Compound  Space group  Case  Theory  Average volume per atom [Å³ per atom]  lab value
Lu<sub>3</sub>BiSn<sub>4</sub>O<sub>14</sub>  R-3m  -  r2SCAN  13  -
Ga<sub>2</sub>(HPO<sub>3</sub>)<sub>3</sub>  P6<sub>3</sub>/m  -  r2SCAN  12  volume 11.55 Å³/atom (diffraction)
Ag<sub>2</sub>ZnSiSe<sub>2</sub>S<sub>2</sub>  C2  -  MACE-MPA-0 (machine-learned potential)  23  -
Mg3(BO3)(OH)3  P63/m  -  r2SCAN  9  volume 8.27 Å³/atom (diffraction)
HfNb<sub>2</sub>Mo<sub>3</sub>  P4/mmm  -  r2SCAN  17  -
BaGeAs<sub>2</sub>O<sub>8</sub>  C2/m  (001) in-plane biaxial strain of -3%  r²SCAN+D3(BJ)-ATM  13  -
Nb<sub>3</sub>Cr<sub>8</sub>Si<sub>8</sub>  Pnma  -  r2SCAN  13  -
MnPd<sub>7</sub>  Cmmm  -  r2SCAN  15  -